trigonal AuPd2In (#164)
functional: DFT (PBEsol)
volumetric mass density: 13.02 g/cc
mean distance to the closest neighbouring atom: 2.739 angstrom
a-axis lattice constant: 3.000 angstrom
c: 8.584 angstrom
mean Pd-site bond distance (CN = 12): 2.879 angstrom

monoclinic Ba2TiO4 (#12)
functional: HSE06 hybrid DFT
calculated direct gap E_g^dir: 5.46 eV

trigonal SmHfN2Br (#156), temperature: 300
functional: Boltzmann equation in PET-OMat, on a structure that the potential relaxed and DFT didn't
MLIP-BTE ⟨κ_lat⟩ at 300 K: 9.96 W/(m K)
phonon thermal conductivity in the direction of highest conductivity at 300 K from Boltzmann transport calculations with an ML potential: 14.52 W/(m K)
phonon thermal conductivity κ_ph in the direction where it is lowest, from the Boltzmann equation with an ML potential at 300 K: 0.83 W/(m K)
ratio of κ_L along the most conductive direction to that along the least conductive at 300 K (Boltzmann transport, ML interatomic potential): 17.57
orientation-averaged phonon thermal conductivity at 300 K excluding phonon-isotope scattering (BTE with MLIP force constants): 10.20 W/(m K)
phonon ⟨Γ/ω⟩ at 300 K (MLIP, BTE): 1.0 %

orthorhombic Li5NdCu2 (#65)
functional: r2SCAN meta-GGA
volumetric mass density: 3.26 g/cc
energy above the lowest-energy combination of other phases: 31 meV atom⁻¹
DOS at the Fermi level: 0.41 per eV per atom

hexagonal LaScO3 (#187)
functional: DFT (PBE)
frequency of the lowest Γ-point optical mode (negative values denote imaginary frequencies): 85.10 cm^-1

orthorhombic Rb2Na3(CN2)2(N3) (#69)
functional: DFT (PBEsol)
net magnetic moment μ: 0.00 μ_B/atom

trigonal Ca2SBr2 (#164)
functional: r2SCAN+rVV10
electron effective mass m*: 0.67 m_e

NbPt2 (Immm), wavelength: 633, thickness: 10
functional: r2SCAN meta-GGA
smallest eigenvalue of the plasma frequency tensor: 3.82 eV
R(633 nm): 57 %
plasmonic quality factor −ε_1/ε_2 at 633 nm: 0.00
lightness in CIE L*a*b* colour space: 78
a*: 2
color coordinate b*: -1

tetragonal CaLuON (#123)
functional: HSE06 hybrid DFT
E_f: -2.35 eV/atom

TiWB2 (Amm2)
functional: DFT (PBEsol)
electron-phonon resistivity at 300 K along the direction of highest conductivity: 9.94 μΩ-cm
resistivity anisotropy ρ_max/ρ_min: 1.55
ρ_ph(77 K) from Ziman's resistivity formula: 0.89 μΩ-cm
temperature coefficient of resistivity (TCR) due to electron-phonon scattering at 300 K: 0.46 % per K
Drude transport lifetime τ_tr at T = 300 K: 29.5 fs
ħω_p (PBEsol): 3.81 eV

trigonal Lu2WO6 (#149)
functional: r2SCAN meta-GGA
volumetric mass density: 8.99 g/cc
energy above the lowest-energy combination of other phases: 108 meV atom⁻¹
cohesive energy per atom: 6.92 eV/atom

tetragonal K4CrS4 (#114)
functional: DFT (PBE)
V/N: 30.2 Å³/atom

arsenolite (As4O6)
functional: HSE06+D3
V/N: 16.2 Å³/atom
measured: volume = 16.98 Å³/atom (diffraction)

orthorhombic La2YMn3O9 (#62)
functional: r2SCAN+U
remark: the magnetic order is undecided
max. atomic moment: 3.36 μB
μ_0M_s: 0.77 T

rhombohedral NaSnTe2 (#166)
functional: PBEsol with the coupling to phonons
Sommerfeld constant γ: 5.85 mJ/(mol K²)

cubic Hf (#225)
functional: DFT (PBE)
V/N: 22.6 Å³/atom
measured: Hf (P63/mmc): volume = 22.35 Å³/atom (diffraction)

rhombohedral Cd2ZnO3 (#160)
functional: r2SCAN meta-GGA
V/N: 13.0 Å³/atom

Li3CoF5 (P-1)
functional: r2SCAN+U
calculated direct gap E_g^dir: 3.79 eV

monoclinic FeS2O7 (#5)
functional: PBEsol+U+V (U and V by linear response)
maximum local magnetic moment (PBEsol+U+V): 3.48 μB

tetragonal B3N2Sb (#119)
functional: DFT (PBEsol)
DOS within ~0.2 eV of E_F: 0.208 states/eV per atom

monoclinic Ge2SiN4 (#9), -1% biaxial strain in the (001) plane
functional: PET-OMat-S (machine-learned potential)
energy relative to the unstrained structure: 3.021 meV atom⁻¹
mean in-plane normal stress in the tension-positive convention: -4.472 GPa

Mn2RhPd (Fm-3m)
functional: r2SCAN, from the Fermi surface
mean plasma frequency: 4.65 eV

tetragonal CuSnO2 (#99), free-standing 2D crystal, 1 layer
functional: rev-vdW-DF2
cleaving energy: 0.25 J m-2

tetragonal Fe2MoO4 (#88)
functional: r2SCAN+U
volumetric mass density: 5.55 g/cc
energy above the lowest-energy combination of other phases: 126 meV atom⁻¹

KCrP2S7 (C2)
functional: PBEsol+DMFT at 600 K, paramagnetic
largest instantaneous local magnetic moment along one axis from DMFT: 3.31 μB
largest long-time local moment (z component, paramagnetic DMFT): 3.1 μB
calculated energy gap of the paramagnetic state from dynamical mean-field theory: 1.8 eV

trigonal MgBr2 (#164)
functional: r2SCAN+rVV10
net magnetic moment μ: 0.00 μ_B/atom

spinel SnGe2N4
functional: G0W0@r2SCAN
smallest direct energy gap from single-shot GW with r²SCAN orbitals and eigenvalues: 2.88 eV
difference between the direct and fundamental band gaps (G0W0 from r2SCAN): 0.13 eV

orthorhombic Ca3Cu3Ge4 (#63)
functional: r2SCAN meta-GGA
net magnetic moment μ: 0.00 μ_B/atom

orthorhombic BSeBr (#62)
functional: r2SCAN meta-GGA
net magnetic moment μ: 0.00 μ_B/atom

monoclinic Rb3Ag3Nb2S8 (#5)
functional: r2SCAN+rVV10
volumetric mass density: 3.84 g/cc
energy above the lowest-energy combination of other phases: -2 meV atom⁻¹
cohesive energy per atom: 4.17 eV/atom

orthorhombic RbCuO (#63)
functional: an independent-particle absorption spectrum (r2SCAN, shifted to HSE06's gap)
electronic contribution to the relative permittivity at the independent-particle level: 3.44
static birefringence Δn (IPA): 0.335
independent-particle refractive index in the long-wavelength limit: 1.86
calculated energy of the absorption threshold above the fundamental gap: 0.07 eV

zincite (ZnO), +2.25% biaxial strain in the (0001) plane
functional: DFT (PBE)
calculated E_g^dir: 0.727 eV
measured: unstrained ZnO (wurtzite, P63mc): band gap = 3.2 eV